Simulation summary

compound  space group  method  mean linear thermal expansion coefficient at room temperature within the full quasi-harmonic approximation (r2SCAN) [×10⁻⁶ K⁻¹]  proportion of the positive part of the thermal expansion coefficient α at room temperature cancelled by phonons with Grüneisen parameter γ < 0, from the r2SCAN functional [%]  lowest linear thermal expansion coefficient in any direction at room temperature (r2SCAN) [×10⁻⁶ K⁻¹]  largest principal value of the r²SCAN thermal expansion tensor at room temperature [×10⁻⁶ K⁻¹]  expt.
beta-gallium(III) oxide  C2/m, no. 12  r²SCAN  5.4  4  3.8  6.2  linear thermal expansion coefficient = 3.65 10⁻⁶/K (295 K, powder X-ray diffraction)